Simulation summary

[SevenNet-l3i5+D3(BJ) (machine-learned potential)] IrSF [P3m1], at 2 GPa: minimum optical phonon frequency ω_min at the Γ point (imaginary modes negative) = 182.5 cm⁻¹
[DFT-PBEsol] trigonal ordered CdSe0.5Te0.5 [P3m1]: minimum optical phonon frequency ω_min at the Γ point (imaginary modes negative) = 28.76 cm⁻¹
[PET-OMat-S (machine-learned potential)] orthorhombic In4Cu2SbPTe4 [C222]: minimum optical phonon frequency ω_min at the Γ point (imaginary modes negative) = 39.67 cm⁻¹
[DFT-PBEsol] tetragonal Sc4SiGeS2 [I-4m2]: minimum optical phonon frequency ω_min at the Γ point (imaginary modes negative) = 113.5 cm⁻¹, phonon-limited basal-plane resistivity at 300 K = 22.87 μΩ-cm, phonon resistivity ρ_ph parallel to c at T = 300 K = 24.19 μΩ-cm, electron-phonon coupling constant λ = 0.158, electronic mean free path ℓ at 300 K = 14.86 nm
[DFT-PBEsol] triclinic Bi2Sb4O8Te [P-1]: minimum optical phonon frequency ω_min at the Γ point (imaginary modes negative) = 52.40 cm⁻¹, one-third of the trace of the high-frequency dielectric tensor = 7.708, static refractive index n(0) averaged over directions = 2.776
[DFT-PBEsol] monoclinic CaMg3Se4 (calcium magnesium selenide) [Cm], -2.4% strain applied along the [010] axis: minimum optical phonon frequency ω_min at the Γ point (imaginary modes negative) = 31.90 cm⁻¹, one-third of the trace of the high-frequency dielectric tensor = 4.639, static refractive index n(0) averaged over directions = 2.154
[r²SCAN+D3(BJ)] monoclinic NbTaO2Br4I2 [Cm], +1.6% [001] uniaxial strain, lateral dimensions fixed: minimum optical phonon frequency ω_min at the Γ point (imaginary modes negative) = -122.8 cm⁻¹
[PET-OMAD-S+D3(BJ) (machine-learned potential)] trigonal La4Sb2S3 [P-3m1]: minimum optical phonon frequency ω_min at the Γ point (imaginary modes negative) = 50.60 cm⁻¹
[DFT-r2SCAN] alpha-zinc diphosphide, +1% isotropic strain within the (001) plane: minimum optical phonon frequency ω_min at the Γ point (imaginary modes negative) = 59.68 cm⁻¹, one-third of the trace of the high-frequency dielectric tensor = 9.002, static refractive index n(0) averaged over directions = 3.000 [experimental value: unstrained ZnP2 (P41212): refractive index 3.28 (single crystal, at 632.8 nm, in the basal plane, 293 K)]
[DFT-HSE06] rhombohedral Mg2Zn3STe4 [R3m]: minimum optical phonon frequency ω_min at the Γ point (imaginary modes negative) = 28.06 cm⁻¹
[DFT-PBEsol] tetragonal intermetallic Fe2PtPd [P4/mmm], +1.6% isotropic strain within the (001) plane: minimum optical phonon frequency ω_min at the Γ point (imaginary modes negative) = 112.2 cm⁻¹
[DFT (LDA)] orthorhombic strontium peroxide (SrO2) [Cmcm], -3% strain applied along the [100] axis: minimum optical phonon frequency ω_min at the Γ point (imaginary modes negative) = 103.4 cm⁻¹, one-third of the trace of the high-frequency dielectric tensor = 2.924, static refractive index n(0) averaged over directions = 1.710
[DFT-r2SCAN] rhombohedral CaSrNBr [R-3m], fixed SrCaNI cell: minimum optical phonon frequency ω_min at the Γ point (imaginary modes negative) = 36.21 cm⁻¹
[SevenNet-l3i5 (machine-learned potential)] Nb3WO8 [Pm-3m], +0.8% uniaxial strain along [111]: minimum optical phonon frequency ω_min at the Γ point (imaginary modes negative) = -199.2 cm⁻¹
[PET-MAD-S 1.6 (machine-learned potential)] monoclinic ZnCd3Se3Te [Pm], -0.8% isotropic strain within the (010) plane: minimum optical phonon frequency ω_min at the Γ point (imaginary modes negative) = 34.48 cm⁻¹
[DFT-r2SCAN] trigonal TaNbSi2C4 [P3m1]: minimum optical phonon frequency ω_min at the Γ point (imaginary modes negative) = 82.35 cm⁻¹
[DFT-r2SCAN] chalcopyrite zinc germanium arsenide, +1.2% isotropic strain within the (110) plane: minimum optical phonon frequency ω_min at the Γ point (imaginary modes negative) = 76.14 cm⁻¹
[DFT-r2SCAN] trigonal GaIn5P4Sb2 [P3m1]: minimum optical phonon frequency ω_min at the Γ point (imaginary modes negative) = 26.17 cm⁻¹, orientation-averaged phonon thermal conductivity at 300 K = 9.109 W m⁻¹ K⁻¹, basal-plane (⊥ c) lattice thermal conductivity at T = 300 K = 10.58 W m⁻¹ K⁻¹, lattice thermal conductivity (κ_xx + κ_yy + κ_zz)/3 at 300 K with one isotope per element = 9.153 W m⁻¹ K⁻¹
[vdW-DF3-opt1] tetragonal intermetallic ZrGaAl2 [I4/mmm]: minimum optical phonon frequency ω_min at the Γ point (imaginary modes negative) = 74.54 cm⁻¹
[DFT-r2SCAN] hexagonal GaRbPH [P63mc], fixed RbAlPH cell: minimum optical phonon frequency ω_min at the Γ point (imaginary modes negative) = 58.23 cm⁻¹, one-third of the trace of the high-frequency dielectric tensor = 5.812, static refractive index n(0) averaged over directions = 2.411, linear birefringence (e-ray index minus o-ray index) = -0.496
[DFT-r2SCAN] tetragonal InAgGeO4 [I-4]: minimum optical phonon frequency ω_min at the Γ point (imaginary modes negative) = 54.54 cm⁻¹
[DFT-r2SCAN] rhombohedral AlZnSbTe [R3m]: minimum optical phonon frequency ω_min at the Γ point (imaginary modes negative) = 48.40 cm⁻¹, orientation-averaged phonon thermal conductivity at 300 K = 16.11 W m⁻¹ K⁻¹, basal-plane (⊥ c) lattice thermal conductivity at T = 300 K = 16.38 W m⁻¹ K⁻¹, c-axis lattice thermal conductivity at 300 K = 15.55 W m⁻¹ K⁻¹, lattice thermal conductivity (κ_xx + κ_yy + κ_zz)/3 at 300 K with one isotope per element = 16.76 W m⁻¹ K⁻¹
[PET-OMat-S (machine-learned potential)] hexagonal intermetallic Au3Pd2In [P-6m2]: minimum optical phonon frequency ω_min at the Γ point (imaginary modes negative) = 34.78 cm⁻¹
[DFT-PBEsol] tetragonal intermetallic Pt2CuAl [I4/mmm]: minimum optical phonon frequency ω_min at the Γ point (imaginary modes negative) = 95.37 cm⁻¹, phonon-limited basal-plane resistivity at 300 K = 5.222 μΩ-cm, phonon resistivity ρ_ph parallel to c at T = 300 K = 3.084 μΩ-cm, electron-phonon coupling constant λ = 0.168, electronic mean free path ℓ at 300 K = 27.77 nm
[DFT-PBEsol] orthorhombic SnK2BrI3 [Immm]: minimum optical phonon frequency ω_min at the Γ point (imaginary modes negative) = -46.39 cm⁻¹
[DFT-r2SCAN] tetragonal intermetallic Sc4TiNbIn6 [I4/mmm]: minimum optical phonon frequency ω_min at the Γ point (imaginary modes negative) = 70.63 cm⁻¹
[DFT-PBEsol] rhombohedral CaMgSe2 (calcium magnesium selenide) [R-3m]: minimum optical phonon frequency ω_min at the Γ point (imaginary modes negative) = 116.4 cm⁻¹, one-third of the trace of the high-frequency dielectric tensor = 6.241, static refractive index n(0) averaged over directions = 2.498, linear birefringence (e-ray index minus o-ray index) = 0.011
[DFT-r2SCAN] tetragonal intermetallic BaMg2AgZn [I4mm]: minimum optical phonon frequency ω_min at the Γ point (imaginary modes negative) = 83.78 cm⁻¹
[PET-MAD-S 1.6 (machine-learned potential)] SrMgZnGa2 [I-4m2], +1.5% biaxial strain in the (110) plane, other dimensions held: minimum optical phonon frequency ω_min at the Γ point (imaginary modes negative) = 89.60 cm⁻¹
[PET-OMat-S (machine-learned potential)] Nb3Au [Pm-3n], -1.5% biaxial strain in the (111) plane: minimum optical phonon frequency ω_min at the Γ point (imaginary modes negative) = 68.29 cm⁻¹
[r²SCAN+D3(BJ)] 1T-TiS2 [P-3m1], -1% uniaxial strain along [11-20]: minimum optical phonon frequency ω_min at the Γ point (imaginary modes negative) = 141.1 cm⁻¹
[SevenNet-0 (machine-learned potential)] CsLaSi2O6 [P4/mmm]: minimum optical phonon frequency ω_min at the Γ point (imaginary modes negative) = -324.5 cm⁻¹